Computed values

Compound	Symmetry	System	Theory	Result	measured
cubic magnesia (MgO)	Fm-3m, #225	-	PBE+D3	hole conductivity effective mass (directional harmonic mean) 0.871 m₀	-
hexagonal Hf2N2Te	P63/mmc, #194	-	DFT (r2SCAN)	calculated density 10.43 g/cm3; formation energy with respect to competing phases -24 meV per atom; cohesive energy (E_coh) 6.55 eV/atom; total DOS at the Fermi energy 0.07 per eV per atom	-
Y2C	R-3m	-1.5% uniaxial strain along [0001]	DFT-LDA	DOS within ~0.2 eV of EF 0.963 states/eV per atom; average Fermi velocity 2.225 10⁵ m/s	-
Rb3AgCl4	Pm-3m	-	DFT-LDA	calculated band gap Eg 1.6 eV	-
antifluorite rubidium selenide	-	-2.25% biaxial strain in the (001) plane, other dimensions held	revTPSS	calculated minimum direct energy gap 2.568 eV	-
rhombohedral potassium niobium oxide	R3m, #160	-0.5% uniaxial strain along [0001]	DFT (PBEsol)	volume per atom 13 Å³ per atom	unstrained KNbO3 (P4mm): volume 12.98 Å³/atom (diffraction)
cubic Tl2MnVI6	Fm-3m, #225	-	r2SCAN+rVV10	calculated density 5.90 g/cm3; formation energy with respect to competing phases 124 meV per atom; cohesive energy (E_coh) 2.85 eV/atom	-
tetragonal ordered Mg0.5Zn0.5O	P-4m2, #115	-	r2SCANh	calculated width of the largest electronic gap close to EF 3.509 eV; calculated ε(lowest unoccupied) − ε(highest occupied) 3.509 eV	Mg0.5Zn0.5O (alloy): band gap 4.5 eV (film, metastable solid solution)
Li6Zr4S11	C2/m	-	DFT (r2SCAN)	optical dielectric constant 7.20; lowest Γ-point optical vibrational wavenumber 51 1/cm; highest Γ-point phonon frequency including LO–TO splitting 431 1/cm; average frequency of the IR-active modes 97 1/cm	-
2H-tungsten diselenide	P63/mmc, #194	+1.5% biaxial strain in the (0001) plane, other dimensions held	DFT-LDA	calculated band gap Eg 0.9 eV	WSe2 (P63/mmc): band gap 1.2 eV (n-type)
monoclinic Cs3AlS3	C2/m, #12	-	hybrid DFT (HSE06)	calculated smallest direct gap 3.75 eV	-
hexagonal ordered Ba0.5Sr0.5Si2	P6/mmm, #191	-	DFT (r2SCAN)	calculated density 3.92 g/cm3; formation energy with respect to competing phases 63 meV per atom; cohesive energy (E_coh) 4.13 eV/atom; total DOS at the Fermi energy 0.56 per eV per atom	-